Calculated properties

1. GaTiAsO6 (P21/c): PET-MAD, harmonic, on a structure that the potential relaxed and DFT didn't ω_upper/ω_lower of the lowest phonon gap (MLIP, 1 if none) 1, MLIP zero-point energy E_ZPE 77.3 meV/atom, S_vib (298 K, MLIP) 137.7 J/(mol K)
2. YHf3N5 (Cmcm): PET-MAD, harmonic, on a structure that the potential relaxed and DFT didn't ω_upper/ω_lower of the lowest phonon gap (MLIP, 1 if none) 1, MLIP zero-point energy E_ZPE 63.7 meV/atom, S_vib (298 K, MLIP) 186.3 J/(mol K)
3. cubic Al5Sc3O12 (Ia-3d), element: Sc: a learned potential, harmonic, on a structure that the potential relaxed and DFT didn't ω_upper/ω_lower of the lowest phonon gap (MLIP, 1 if none) 1.07, MLIP zero-point energy E_ZPE 85.8 meV/atom, S_vib (298 K, MLIP) 264 J/(mol K), Sc-projected average phonon frequency ⟨ω⟩ (ML potential) 259 1/cm, one-dimensional root-mean-square displacement of scandium at 298 K (MLIP) 0.065 angstrom
4. monoclinic AlCdLa (C2/m): a learned potential, harmonic, on a structure that the potential relaxed and DFT didn't ω_upper/ω_lower of the lowest phonon gap (MLIP, 1 if none) 1.06, MLIP zero-point energy E_ZPE 25.7 meV/atom, S_vib (298 K, MLIP) 116.7 J/(mol K)
5. orthorhombic NiZnSrO3 (Pmc2_1): PET-OMat, harmonic, on a structure that the potential relaxed and DFT didn't ω_upper/ω_lower of the lowest phonon gap (MLIP, 1 if none) 1, MLIP zero-point energy E_ZPE 48.9 meV/atom, S_vib (298 K, MLIP) 149.4 J/(mol K)
6. trigonal Ga3Te2 (P-3m1): PET-MAD, harmonic, on a structure that the potential relaxed and DFT didn't ω_upper/ω_lower of the lowest phonon gap (MLIP, 1 if none) 1.32, MLIP zero-point energy E_ZPE 24.4 meV/atom, S_vib (298 K, MLIP) 207.5 J/(mol K)
7. C2F6 (C2/m): a learned potential, harmonic, on a structure that the potential relaxed and DFT didn't ω_upper/ω_lower of the lowest phonon gap (MLIP, 1 if none) 1.1, MLIP zero-point energy E_ZPE 103.7 meV/atom, S_vib (298 K, MLIP) 181.6 J/(mol K)
8. tetragonal InCo2Zr2 (P4/mbm): a learned potential, harmonic, on a structure that the potential relaxed and DFT didn't ω_upper/ω_lower of the lowest phonon gap (MLIP, 1 if none) 1.04, MLIP zero-point energy E_ZPE 27.1 meV/atom, S_vib (298 K, MLIP) 177.5 J/(mol K)
9. monoclinic TiNiLi2O4 (P2/m): a learned potential, harmonic, on a structure that the potential relaxed and DFT didn't ω_upper/ω_lower of the lowest phonon gap (MLIP, 1 if none) 1, MLIP zero-point energy E_ZPE 69.3 meV/atom, S_vib (298 K, MLIP) 130.4 J/(mol K)
10. monoclinic RuSnPd2Te6 (P2/m): PET-MAD, harmonic, on a structure that the potential relaxed and DFT didn't ω_upper/ω_lower of the lowest phonon gap (MLIP, 1 if none) 1, MLIP zero-point energy E_ZPE 22.9 meV/atom, S_vib (298 K, MLIP) 404 J/(mol K)
11. trigonal Ag (P-3c1): a learned potential, harmonic, on a structure that the potential relaxed and DFT didn't ω_upper/ω_lower of the lowest phonon gap (MLIP, 1 if none) 1, MLIP zero-point energy E_ZPE 21.2 meV/atom, S_vib (298 K, MLIP) 42.1 J/(mol K); vs lab value: Ag (Fm-3m): standard entropy = 42.6 J/(mol K) (298.15 K, evaluated compilation)
12. CuCoB2O5 (P-1): PET-OMat, harmonic, on a structure that the potential relaxed and DFT didn't ω_upper/ω_lower of the lowest phonon gap (MLIP, 1 if none) 1.12, MLIP zero-point energy E_ZPE 93.8 meV/atom, S_vib (298 K, MLIP) 161.1 J/(mol K)